DFT results

We ran r2SCAN on the Fe_Ta^0 defect in trigonal K3Ta2FeO9 in P-3m1 (30 atoms/cell) and found that its total spin moment ms of the cell is 13 Bohr magnetons and its maximum spin magnetic moment on a single atom is 3.820 Bohr magnetons.
When monoclinic Mg3Pd6Zn in P21/m is calculated with r2SCAN, the E_form is -0.61 eV/atom.
We ran r2SCAN+rVV10 on a Pna21 MgGeN2 (010)/I-4 Cu2ZnSnS4 (100) junction and found that its work of separation (WoS) is 1.14 J/m², its closest atomic contact across the interface is 1.70 Å and its dipole potential step across the interface is -0.86 eV.
We ran r2SCAN on the (010) surface of ScTi2N3 in Immm and found that its work function Φ is 2.46 eV.
We ran r2SCAN+U on trigonal NiGaTeO6 in P-31c and found that its shear modulus is 76.5 GPa, its modulus of elasticity is 197 GPa, its Poisson's ratio is 0.29, its density ρ is 6.09 g/cc, its bulk modulus under hydrostatic loading is 148 GPa and its universal elastic anisotropy index is 0.21.
We ran HSE06 on the Sb_Ge defect in orthorhombic Mg2GeSiN4 in Pmn21 and found that its (0/+1) donor level above the valence band is 2.98 eV, its (0/+1) donor level below the conduction band is 0.99 eV, its (-1/0) acceptor level above the valence band is 3.22 eV and its (-1/0) acceptor level below the conduction band is 0.75 eV.
We ran r2SCAN and r2SCAN+rVV10 on orthorhombic SiTe2 in Ibam and found that its εs is 8.9.
We ran PBEsol on cubic BaSnO3 and found that its E_form is -2.30 eV/atom.
We ran r2SCAN+D3(BJ)-ATM on trigonal BaCu2GeS4 in P3121 (pressure: 3 GPa) and found that its average volume per atom is 20.5 A^3/atom. Experimentally, BaCu2GeS4 (P31) at ambient pressure has a volume of 21.65 Å³/atom (diffraction).
We ran r2SCAN on orthorhombic BeAlSiO3N in Pca21 and found that its calculated bandgap is 3.51 eV.
When amorphous Al0.55Si0.45O1.05N0.45 is calculated with r2SCAN+rVV10 (remark: a learned potential made the glass), the average Born effective charge of Al is 2.76 e, the average Born effective charge of N is -2.18 e, the average Born effective charge of O is -1.86 e and the average Born effective charge of Si is 3.16 e.
When monoclinic ZrTiTe4 in P2/m (uniaxial strain ε = -2% along [001]) is calculated with LDA, the strain-induced change in total energy is 2.770 meV per atom and the stress along the uniaxial loading direction (positive for tension) is -1.643 GPa.
We ran r2SCAN+rVV10 on triclinic C12H14N6Ni in P-1 and found that its electron effective mass at 5° from the b axis is 1.4 mₑ, its effective electron mass at 18° to the ab-plane normal is 1.8 mₑ and its electron effective mass at 18° from the a axis is 4.4 mₑ.
When hexagonal Sr3NiIn3Ge2 in P-62m is calculated with r2SCAN, the width of the hyperbolic region is 0.00 eV and the mean interband ε″ (800–2500 nm) is 25.
When rhombohedral Co3Ga4 in R-3m is calculated with r2SCAN, the magnetic moment per atom is 0.00 μB per atom.
We ran r2SCAN+rVV10 on triclinic C14H24Cl2N4O10 in P-1 and found that its hole effective mass along a direction 18° from [101] is 34 mₑ and its hole effective mass at 13° from the b axis is 38 mₑ.
We ran RPA+ on r2SCAN's orbitals on the v_O^0 defect (on the site with bonds of Zr 2.05, Zr 2.07, Zr 2.16 Å) in ZrO2 (monoclinic, q=0) (remark: this method missed its lab check) and found that its defect formation energy (DFE) w.r.t. one half of a free O2 molecule is 6.55 eV.
When RaPbF6 in R-3 is calculated with r2SCAN, the radium electric field gradient (Vzz) is 13.3 ×10²¹ V/m², the Ra quadrupolar asymmetry parameter ηQ is 0.00, the lead electric field gradient (Vzz) is -13.1 ×10²¹ V/m², the Pb quadrupolar asymmetry parameter ηQ is 0.00, the fluorine electric field gradient (Vzz) is 13.2 ×10²¹ V/m² and the F quadrupolar asymmetry parameter ηQ is 0.22.
When Zr4C3O in Cmmm is calculated with PBEsol (remark: without LO-TO splitting), the highest Γ-point phonon frequency is 648 cm^-1.
When trigonal MgZnSnF6 in P312 is calculated with r2SCAN, the shear modulus is 25.0 GPa, the modulus of elasticity is 67.7 GPa, the Poisson's ratio is 0.35, the density ρ is 4.32 g/cc, the bulk modulus under hydrostatic loading is 73.6 GPa and the universal elastic anisotropy index is 1.1.
We ran PBEsol on monoclinic Ru3OsTe4Se4 in C2/m (uniaxial strain ε = -0.75% along [100]) and found that its average volume per atom is 20.5 A^3/atom.
We ran r2SCAN on hexagonal CaCu2Ga3 in P6/mmm and found that its average Bader volume per Ca atom is 13.8 Å3, its average Bader volume per Cu atom is 15.3 Å3 and its average Bader volume per Ga atom is 18.3 Å3.
We ran r2SCAN on orthorhombic V6Mo5Si in Immm and found that its DOS at the Fermi level is 0.60 per eV per atom.
When tetragonal Hf2NiRuSb2 in I-42d is calculated with r2SCAN, the electron–LO-phonon coupling constant αe is 0.297, the Eb (electron polaron) is 9.2 meV, the e⁻ polaron eff. mass is 0.71 mₑ, the Fröhlich α (holes) is 0.258, the hole polaron stabilization energy is 8.0 meV and the hole-polaron mass m_pol is 0.53 mₑ.
We ran HSE06 on tetragonal KNaPrNbO5 in P4/nmm (remark: 4f levels left out) and found that its calculated bandgap is 4.82 eV.
When hexagonal NaNbO2 in P63/mmc (600 K) is calculated with r2SCAN, the lattice thermal conductivity is 13 W/(m K), the isotopically pure lattice thermal conductivity is 13 W/(m K), the polycrystalline lattice thermal conductivity (100 nm grain size) is 10 W/(m K), the thermal diffusivity due to phonons is 3.7 mm²/s, the isochoric heat capacity per unit volume is 3.54 MJ/(m³ K) and the heat-capacity-weighted relative anharmonic linewidth (% of phonon frequency) is 2.0.
When monoclinic NaGdI4 in P2/m is calculated with an estimate of Ce³⁺'s light (PBEsol ΔSCF and a learned potential's force constants), the Ce(III) luminescence Stokes shift (est.) is 0.23 eV and the estimated bandwidth of each component of the Ce³⁺ emission doublet at room temperature is 183 meV.
When CoPtPd2 in I-4m2 is calculated with MACE-MPA-0 (machine-learned potential), the G_Hill is 70.56 GPa, the E_VRH is 188.3 GPa, the second-order elastic constant C11 is 241.7 GPa, the second-order elastic constant C12 is 168.9 GPa, the second-order elastic constant C13 is 158.3 GPa and the second-order elastic constant C33 is 246.9 GPa.
When monoclinic Ag2SO3(001) surface in P21/c (outermost layer O, subsurface Ag, from the bulk band edges) is calculated with r2SCAN, the surface IP is 6.16 eV.
When Li5GaO4 in Pbca (at 600 K) is calculated with r2SCAN, the third-order anharmonic force in classically sampled thermal configurations as a percent of the harmonic force is 29, the 4ph percentage of the scattering rate of heat-carrying modes is 7 and the percentage of κ_lat carried by phonon coherences is 33.
We ran r2SCAN on tetragonal Lu2Ta5V3Fe20 in I-4m2 and found that its largest atomic magnetic moment is 2.53 Bohr magnetons, its magnetization is 0.98 T and its spin polarization ratio at the Fermi energy (absolute value) is 0.00 %.
We ran r2SCAN on tetragonal Sc3ZrGa12 in P4/mmm and found that its bulk modulus K is 88 GPa.